| compound | symmetry | method | result | experiment |
|---|---|---|---|---|
| Nb3W5 | Im-3m | r²SCAN | lowest zone-centre optic mode frequency (negative when imaginary) 141.2 cm⁻¹; average linear thermal expansion coefficient at 300 K 5.005 10⁻⁶/K; average Grüneisen parameter at 300 K 1.662; isobaric heat capacity at 300 K 191.28 J/(mol K); entropy at 298.15 K 251.28 J/(mol K) | - |
| PPtRu | F-43m | DFT-LDA | lowest zone-centre optic mode frequency (negative when imaginary) 218.0 cm⁻¹; average linear thermal expansion coefficient at 300 K 7.134 10⁻⁶/K; average Grüneisen parameter at 300 K 2.208; isobaric heat capacity at 300 K 68.94 J/(mol K); entropy at 298.15 K 84.99 J/(mol K) | - |
| O2Ti(B) (TiO2) | - | PET-OMAD-S (machine-learned potential) | lowest zone-centre optic mode frequency (negative when imaginary) 115.2 cm⁻¹; average linear thermal expansion coefficient at 300 K 3.966 10⁻⁶/K; average Grüneisen parameter at 300 K 0.837; isobaric heat capacity at 300 K 56.31 J/(mol K); entropy at 298.15 K 52.02 J/(mol K) | TiO2 (phase not stated): heat capacity 55.06 J/(mol K) (298 K); TiO2 (rutile, P42/mnm): linear thermal expansion coefficient 9 10⁻⁶/K (ceramic, 298 to 1273 K, fully dense sintered), Grüneisen parameter 1.72 (298 K, thermal, from Hill average bulk modulus, ultrasonic pulse), standard entropy 50.3 J/(mol K) (298 K) |
| CdHf3N4 | Pm-3m | PET-OMAD-S (machine-learned potential) | lowest zone-centre optic mode frequency (negative when imaginary) 122.1 cm⁻¹; average linear thermal expansion coefficient at 300 K 7.028 10⁻⁶/K; average Grüneisen parameter at 300 K 1.813; isobaric heat capacity at 300 K 161.92 J/(mol K); entropy at 298.15 K 182.48 J/(mol K) | - |
| CuSiSbS | R3m | PET-OMAD-S (machine-learned potential) | lowest zone-centre optic mode frequency (negative when imaginary) 53.29 cm⁻¹; average linear thermal expansion coefficient at 300 K 9.400 10⁻⁶/K; linear thermal expansion coefficient perpendicular to the c axis at 300 K 2.021 10⁻⁶/K; αc at 300 K 24.16 10⁻⁶/K; average Grüneisen parameter at 300 K 1.061; isobaric heat capacity at 300 K 90.88 J/(mol K) | - |
| CuFSSr | P4/nmm | PET-OMAD-S (machine-learned potential) | lowest zone-centre optic mode frequency (negative when imaginary) 74.70 cm⁻¹; average linear thermal expansion coefficient at 300 K 23.63 10⁻⁶/K; average Grüneisen parameter at 300 K 2.141; isobaric heat capacity at 300 K 97.00 J/(mol K); entropy at 298.15 K 131.56 J/(mol K) | - |
| L12 Al3Ti | - | r²SCAN | lowest zone-centre optic mode frequency (negative when imaginary) 272.1 cm⁻¹; average linear thermal expansion coefficient at 300 K 10.67 10⁻⁶/K; average Grüneisen parameter at 300 K 1.569; isobaric heat capacity at 300 K 90.00 J/(mol K); entropy at 298.15 K 88.44 J/(mol K) | Al3Ti (I4/mmm): linear thermal expansion coefficient 14 10⁻⁶/K; Al3Ti (I4/mmm): heat capacity 98.38 J/(mol K) (298 K), standard entropy 94.56 J/(mol K) (298 K) |
| Cu4InY | F-43m | GGA-PBEsol | lowest zone-centre optic mode frequency (negative when imaginary) 109.9 cm⁻¹; average linear thermal expansion coefficient at 300 K 14.46 10⁻⁶/K; average Grüneisen parameter at 300 K 1.938; isobaric heat capacity at 300 K 146.70 J/(mol K); entropy at 298.15 K 213.48 J/(mol K) | - |
| PdPt | Pmmn | GGA-PBEsol | lowest zone-centre optic mode frequency (negative when imaginary) 86.51 cm⁻¹; average linear thermal expansion coefficient at 300 K 9.076 10⁻⁶/K; average Grüneisen parameter at 300 K 2.377; isobaric heat capacity at 300 K 51.30 J/(mol K); entropy at 298.15 K 76.16 J/(mol K) | - |
| AgPd2V | P4/mmm | r²SCAN | lowest zone-centre optic mode frequency (negative when imaginary) 94.01 cm⁻¹; average linear thermal expansion coefficient at 300 K 13.70 10⁻⁶/K; average Grüneisen parameter at 300 K 2.491; isobaric heat capacity at 300 K 100.56 J/(mol K); entropy at 298.15 K 145.40 J/(mol K) | - |
| B2Ba2O6Sr | R-3m | r²SCAN | lowest zone-centre optic mode frequency (negative when imaginary) 79.39 cm⁻¹; average linear thermal expansion coefficient at 300 K 10.64 10⁻⁶/K; average Grüneisen parameter at 300 K 1.226; isobaric heat capacity at 300 K 197.9 J/(mol K); entropy at 298.15 K 248.9 J/(mol K) | - |
| AlGaSb2 | R3m | PET-OMAD-S (machine-learned potential) | lowest zone-centre optic mode frequency (negative when imaginary) 37.96 cm⁻¹; average linear thermal expansion coefficient at 300 K 3.736 10⁻⁶/K; linear thermal expansion coefficient perpendicular to the c axis at 300 K 9.672 10⁻⁶/K; αc at 300 K -8.135 10⁻⁶/K; average Grüneisen parameter at 300 K 0.392; isobaric heat capacity at 300 K 93.68 J/(mol K) | - |
| PbSi7 | R3 | r²SCAN | lowest zone-centre optic mode frequency (negative when imaginary) 85.12 cm⁻¹; average linear thermal expansion coefficient at 300 K 4.471 10⁻⁶/K; average Grüneisen parameter at 300 K 0.581; isobaric heat capacity at 300 K 170.88 J/(mol K); entropy at 298.15 K 199.28 J/(mol K) | - |
| AlBInP3 | Cm | r²SCAN | lowest zone-centre optic mode frequency (negative when imaginary) 99.41 cm⁻¹; average linear thermal expansion coefficient at 300 K 4.485 10⁻⁶/K; average Grüneisen parameter at 300 K 0.722; isobaric heat capacity at 300 K 120.00 J/(mol K); entropy at 298.15 K 127.20 J/(mol K) | - |
| GaIrSc2 | Fm-3m | GGA-PBEsol | lowest zone-centre optic mode frequency (negative when imaginary) 84.27 cm⁻¹; average linear thermal expansion coefficient at 300 K 12.10 10⁻⁶/K; average Grüneisen parameter at 300 K 2.064; isobaric heat capacity at 300 K 97.32 J/(mol K); entropy at 298.15 K 147.00 J/(mol K) | - |
| AlAs2Ga2P | Imm2 | GGA-PBEsol | lowest zone-centre optic mode frequency (negative when imaginary) 70.57 cm⁻¹; average linear thermal expansion coefficient at 300 K 4.428 10⁻⁶/K; average Grüneisen parameter at 300 K 0.587; isobaric heat capacity at 300 K 134.76 J/(mol K); entropy at 298.15 K 176.28 J/(mol K) | - |
| Mg2SSe | I-42d | PET-OMAD-S (machine-learned potential) | lowest zone-centre optic mode frequency (negative when imaginary) 75.97 cm⁻¹; average linear thermal expansion coefficient at 300 K 4.770 10⁻⁶/K; average Grüneisen parameter at 300 K 0.462; isobaric heat capacity at 300 K 90.48 J/(mol K); entropy at 298.15 K 122.68 J/(mol K) | - |
| Cu2NiZn | P4/mmm | GGA-PBEsol | lowest zone-centre optic mode frequency (negative when imaginary) 168.6 cm⁻¹; average linear thermal expansion coefficient at 300 K 13.53 10⁻⁶/K; average Grüneisen parameter at 300 K 1.999; isobaric heat capacity at 300 K 96.52 J/(mol K); entropy at 298.15 K 122.96 J/(mol K) | - |
| ZrSiC2 | P63mc | PET-OMAD-S (machine-learned potential) | lowest zone-centre optic mode frequency (negative when imaginary) 55.52 cm⁻¹; average linear thermal expansion coefficient at 300 K 3.241 10⁻⁶/K; linear thermal expansion coefficient perpendicular to the c axis at 300 K 6.953 10⁻⁶/K; αc at 300 K -4.183 10⁻⁶/K; average Grüneisen parameter at 300 K 0.704; isobaric heat capacity at 300 K 69.80 J/(mol K) | - |
| HgCd3Se2Te2 | Cmm2 | r²SCAN | lowest zone-centre optic mode frequency (negative when imaginary) 17.32 cm⁻¹; average linear thermal expansion coefficient at 300 K 4.185 10⁻⁶/K; average Grüneisen parameter at 300 K 0.451; isobaric heat capacity at 300 K 194.64 J/(mol K); entropy at 298.15 K 380.72 J/(mol K) | - |
| α-MgO4S | - | r²SCAN | lowest zone-centre optic mode frequency (negative when imaginary) 156.9 cm⁻¹; average linear thermal expansion coefficient at 300 K 11.99 10⁻⁶/K; average Grüneisen parameter at 300 K 1.114; isobaric heat capacity at 300 K 95.40 J/(mol K); entropy at 298.15 K 85.44 J/(mol K) | linear thermal expansion coefficient 12.5 10⁻⁶/K (300 K, neutron powder diffraction); MgO4S (orthorhombic): standard entropy 91.6 J/(mol K) (298 K); MgO4S (phase not stated): heat capacity 96.5 J/(mol K) (298 K) |
| GaN4Sc3 | Cmmm | r²SCAN | lowest zone-centre optic mode frequency (negative when imaginary) 90.95 cm⁻¹; average linear thermal expansion coefficient at 300 K 10.00 10⁻⁶/K; average Grüneisen parameter at 300 K 2.208; isobaric heat capacity at 300 K 155.92 J/(mol K); entropy at 298.15 K 138.40 J/(mol K) | - |
| NaNbO2 | P63/mmc | GGA-PBEsol | lowest zone-centre optic mode frequency (negative when imaginary) 59.82 cm⁻¹; average linear thermal expansion coefficient at 300 K 9.484 10⁻⁶/K; linear thermal expansion coefficient perpendicular to the c axis at 300 K 7.227 10⁻⁶/K; αc at 300 K 14.00 10⁻⁶/K; average Grüneisen parameter at 300 K 1.469; isobaric heat capacity at 300 K 78.32 J/(mol K) | - |
| antifluorite Mg2Ge | Fm-3m | r²SCAN | lowest zone-centre optic mode frequency (negative when imaginary) 221.6 cm⁻¹; average linear thermal expansion coefficient at 300 K 14.30 10⁻⁶/K; average Grüneisen parameter at 300 K 1.362; isobaric heat capacity at 300 K 70.20 J/(mol K); entropy at 298.15 K 86.07 J/(mol K) | linear thermal expansion coefficient 15 10⁻⁶/K (300 K, quoted from Chung et al.), Grüneisen parameter 1.38 (high-temperature value, thermal expansion), heat capacity 16.62 cal/(mol K) (298 K), standard entropy 20.67 cal/(mol K) (298 K) |
| AlNi | Pmmn | GGA-PBEsol | lowest zone-centre optic mode frequency (negative when imaginary) 106.7 cm⁻¹; average linear thermal expansion coefficient at 300 K 12.62 10⁻⁶/K; average Grüneisen parameter at 300 K 1.891; isobaric heat capacity at 300 K 46.26 J/(mol K); entropy at 298.15 K 52.50 J/(mol K) | AlNi (Pm-3m): linear thermal expansion coefficient 14.8 10⁻⁶/K (mean up to 800 C), heat capacity 45.9 J/(mol K) (300 K); AlNi (cubic, Pm-3m): standard entropy 54.1 J/(mol K) (298 K) |
| AlGaSe3 | R3c | PET-OMAD-S (machine-learned potential) | lowest zone-centre optic mode frequency (negative when imaginary) 77.21 cm⁻¹; average linear thermal expansion coefficient at 300 K 11.93 10⁻⁶/K; average Grüneisen parameter at 300 K 1.446; isobaric heat capacity at 300 K 119.20 J/(mol K); entropy at 298.15 K 170.60 J/(mol K) | - |
| BiInSe2 | R3m | PET-OMAD-S (machine-learned potential) | lowest zone-centre optic mode frequency (negative when imaginary) 49.67 cm⁻¹; average linear thermal expansion coefficient at 300 K 19.92 10⁻⁶/K; average Grüneisen parameter at 300 K 1.479; isobaric heat capacity at 300 K 100.80 J/(mol K); entropy at 298.15 K 202.08 J/(mol K) | - |
| Ag2AlGaS4 | I-4 | r²SCAN | lowest zone-centre optic mode frequency (negative when imaginary) 35.15 cm⁻¹; average linear thermal expansion coefficient at 300 K 5.671 10⁻⁶/K; average Grüneisen parameter at 300 K 0.682; isobaric heat capacity at 300 K 178.96 J/(mol K); entropy at 298.15 K 260.24 J/(mol K) | - |
| NbO-type NW | - | GGA-PBEsol | lowest zone-centre optic mode frequency (negative when imaginary) 134.7 cm⁻¹; average linear thermal expansion coefficient at 300 K 4.175 10⁻⁶/K; average Grüneisen parameter at 300 K 1.722; isobaric heat capacity at 300 K 37.80 J/(mol K); entropy at 298.15 K 41.52 J/(mol K) | - |
| AlBGa3Sb5 | Imm2 | GGA-PBEsol | lowest zone-centre optic mode frequency (negative when imaginary) 43.06 cm⁻¹; average linear thermal expansion coefficient at 300 K 4.788 10⁻⁶/K; average Grüneisen parameter at 300 K 0.587; isobaric heat capacity at 300 K 230.0 J/(mol K); entropy at 298.15 K 353.5 J/(mol K) | - |
| AlCdSbTe | R3m | PET-OMAD-S (machine-learned potential) | lowest zone-centre optic mode frequency (negative when imaginary) 40.53 cm⁻¹; average linear thermal expansion coefficient at 300 K 4.994 10⁻⁶/K; linear thermal expansion coefficient perpendicular to the c axis at 300 K 3.571 10⁻⁶/K; αc at 300 K 7.840 10⁻⁶/K; average Grüneisen parameter at 300 K 0.533; isobaric heat capacity at 300 K 94.60 J/(mol K) | - |
| BaNbNO2 | P4mm | PET-OMAD-S (machine-learned potential) | lowest zone-centre optic mode frequency (negative when imaginary) 129.5 cm⁻¹; average linear thermal expansion coefficient at 300 K 9.580 10⁻⁶/K; average Grüneisen parameter at 300 K 1.205; isobaric heat capacity at 300 K 102.30 J/(mol K); entropy at 298.15 K 116.50 J/(mol K) | - |